First-principles data

V substituting for Ta in TaO2 (I41/a) (1 in 8) was studied in r²SCANh (remark: doubtful: the moment doesn't fit the electron count, so bands are partly filled on this k-mesh), where its theoretical widest gap near the Fermi level equals 2.312 eV, its theoretical gap between filled and empty levels equals 0.000 eV, its net spin moment of the cell equals 3.25 μB and its largest spin moment on one atom equals 2.247 μB. In the lab, TaO2 (P42/mnm) shows a band gap of 0.3 eV (film, spectroscopic ellipsometry).

Neutral antisite Hf on the Ti sublattice (Hf_{Ti}) (site 1 of 2) in HfTi2SiO8 (Cmm2) (48 atoms per supercell) was studied in HSE06, where its theoretical widest gap near the Fermi level equals 3.494 eV and its theoretical gap between filled and empty levels equals 3.494 eV.

Cd6S4SeTe (P1) was studied in B3PW91, where its theoretical widest gap near the Fermi level equals 1.564 eV and its theoretical gap between filled and empty levels equals 1.564 eV.

A neutral O vacancy (site 2 of 2) in As2OS2 (P1) (30-atom cell) was studied in HISS, where its theoretical widest gap near the Fermi level equals 2.152 eV and its theoretical gap between filled and empty levels equals 2.152 eV.

Neutral antisite Se on the Sn sublattice (Se_{Sn}) (next to 5 S and 1 Se) in a sheet of Sn3S4Se2 (27 atoms per supercell) was studied in HSE06@PBE, where its theoretical widest gap near the Fermi level equals 1.909 eV and its theoretical gap between filled and empty levels equals 1.909 eV.

Within HSE06, Si2GeSn (I212121) is found to have a theoretical widest gap near the Fermi level of 0.813 eV and a theoretical gap between filled and empty levels of 0.813 eV.

An In atom occupying a Sr lattice site (In_{Sr}) (10-fold site) in Sr3V2O8 (R-3m) (on 1 of 6 sublattice sites) was studied in r²SCAN (remark: doubtful: the moment doesn't fit the electron count, so bands are partly filled on this k-mesh), where its theoretical widest gap near the Fermi level equals 1.287 eV and its theoretical gap between filled and empty levels equals 0.000 eV. In experiments on undoped Sr3V2O8 (rhombohedral, R-3m), the optical gap is 3.85 eV (fundamental absorption boundary, optical absorption).

A P atom occupying a S lattice site (P_{S}) in MgAg2TiS4 (I-4) (on 1 of 16 sublattice sites) was studied in HISS (remark: doubtful), where its theoretical widest gap near the Fermi level equals 1.315 eV.

Within HSE06, Zn substituting for Cd (next to 1 S and 3 Se) in MgCd5S2Se4 (R3) (1 in 10) is found to have a theoretical widest gap near the Fermi level of 2.110 eV and a theoretical gap between filled and empty levels of 2.110 eV.

A Cl atom occupying an O lattice site (Cl_{O}) in Na2Ba2UO2S4 (P-1) (on 1 of 6 sublattice sites) was studied in HSE06 (remark: doubtful), where its theoretical widest gap near the Fermi level equals 2.530 eV.

Within r²SCAN, RbK2I3 (Immm) is found to have a theoretical widest gap near the Fermi level of 4.513 eV and a theoretical gap between filled and empty levels of 4.513 eV.

Within GGA-PBEsol, a Pb atom occupying a Ga lattice site (Pb_{Ga}) (site 1 of 2) in defect chalcopyrite MnGa2S4 (on 1 of 10 sublattice sites) (remark: doubtful) is found to have a theoretical widest gap near the Fermi level of 0.435 eV. When undoped MnGa2S4 (I-4) is measured, the band gap is 3.47 eV (single crystal, in the basal plane, spectroscopic ellipsometry).

Bi substituting for Sn (site 2 of 2) in SnGeO4 (Pmmm) (1 in 6) was studied in HSE06, where its theoretical widest gap near the Fermi level equals 1.311 eV and its theoretical gap between filled and empty levels equals 0.000 eV.

A neutral N vacancy (site 5 of 6) in Sc4InGaN6 (Pmm2) (24-atom cell) was studied in HSE06, where its theoretical widest gap near the Fermi level equals 0.822 eV and its theoretical gap between filled and empty levels equals 0.000 eV.

A Hg atom occupying a Ga lattice site (Hg_{Ga}) (site 2 of 2) in ordered In0.6Ga0.4P0.8As0.2 (Cm) (on 1 of 6 sublattice sites) was studied in HSE06, where its theoretical widest gap near the Fermi level equals 1.315 eV and its theoretical gap between filled and empty levels equals 0.000 eV.

A P atom occupying a Sb lattice site (P_{Sb}) in Bi3SbS2Te4 (Pm) (on 1 of 4 sublattice sites) was studied in SCAN, where its theoretical widest gap near the Fermi level equals 0.445 eV and its theoretical gap between filled and empty levels equals 0.445 eV.

Within GGA-PBEsol, Ta3NbO10 (Cm) is found to have a theoretical widest gap near the Fermi level of 1.885 eV and a theoretical gap between filled and empty levels of 1.885 eV.

Within HSE06, ordered Sn1.5GeSi0.5N4 (Cm) is found to have a theoretical widest gap near the Fermi level of 1.938 eV and a theoretical gap between filled and empty levels of 1.938 eV.

Within r²SCAN, Ag2ZnSiTe4 (I-4) is found to have a theoretical widest gap near the Fermi level of 1.077 eV and a theoretical gap between filled and empty levels of 1.077 eV.

Within HSE06, a neutral O vacancy defect (Vac_{O}) (10-fold site) in Ba3SiO5 (P-43m) (36 atoms per supercell) is found to have a theoretical widest gap near the Fermi level of 3.713 eV and a theoretical gap between filled and empty levels of 0.363 eV.

An In atom occupying a Si lattice site (In_{Si}) in wurtz-stannite MgCu2SiSe4 (on 1 of 4 sublattice sites) was studied in HSE06, where its theoretical widest gap near the Fermi level equals 1.941 eV and its theoretical gap between filled and empty levels equals 0.000 eV.

Within HSE06, ordered Cs2AuAs0.5Sb0.5 (Amm2) is found to have a theoretical widest gap near the Fermi level of 1.584 eV and a theoretical gap between filled and empty levels of 1.584 eV.

Within LDA, a Zn atom occupying a Ga lattice site (Zn_{Ga}) (site 1 of 2) in Ga2AlAs3 (C222_1) (on 1 of 8 sublattice sites) is found to have a theoretical widest gap near the Fermi level of 0.758 eV and a theoretical gap between filled and empty levels of 0.000 eV.

Within r²SCAN, Sb substituting for Se in a sheet of CdPSe2S (1 in 12) is found to have a theoretical widest gap near the Fermi level of 1.429 eV and a theoretical gap between filled and empty levels of 0.000 eV.

A Co atom occupying a Nb lattice site (Co_{Nb}) in KNbO3 (P4mm) (x_Co = 16.7%) was studied in HSE06 (remark: doubtful), where its theoretical widest gap near the Fermi level equals 1.248 eV and its theoretical gap between filled and empty levels equals 1.248 eV.

Within r²SCAN+SOC, a Se atom occupying a Te lattice site (Se_{Te}) in AgInTe2 (I-42d) (on 1 of 16 sublattice sites) is found to have a theoretical widest gap near the Fermi level of 0.355 eV and a theoretical gap between filled and empty levels of 0.355 eV. Experiment gives undoped AgInTe2 (I-42d) a band gap of 1.0 eV.

Within HSE06, HgZn6Te7 (P1) is found to have a theoretical widest gap near the Fermi level of 1.702 eV and a theoretical gap between filled and empty levels of 1.702 eV.

Within B3LYP, SrPdF6 (R-3m) is found to have a theoretical widest gap near the Fermi level of 4.461 eV and a theoretical gap between filled and empty levels of 4.461 eV.

NaHS (R3m) was studied in HSE06, where its theoretical widest gap near the Fermi level equals 4.437 eV and its theoretical gap between filled and empty levels equals 4.437 eV.

An Ir atom occupying a Si lattice site (Ir_{Si}) in scheelite-type ZrSiO4 (x_Ir = 25%) was studied in HSE06 (remark: doubtful), where its theoretical widest gap near the Fermi level equals 1.756 eV. In experiments on undoped ZrSiO4 (body-centred tetragonal, I41/amd), the band gap is 6.5 eV (approximate experimental value).

Within HSE06, a neutral S vacancy defect (Vac_{S}) in Rb2Mn3S4 (Ibam) (36 atoms per supercell) (remark: not the ground state) is found to have a theoretical widest gap near the Fermi level of 1.658 eV, a theoretical gap between filled and empty levels of 1.658 eV, a net spin moment of the cell of 60 μB and a largest spin moment on one atom of 4.522 μB.

Within r²SCAN+rVV10, Mg3Cd2ZnTe6 (P-4m2) is found to have a theoretical widest gap near the Fermi level of 1.958 eV and a theoretical gap between filled and empty levels of 1.958 eV.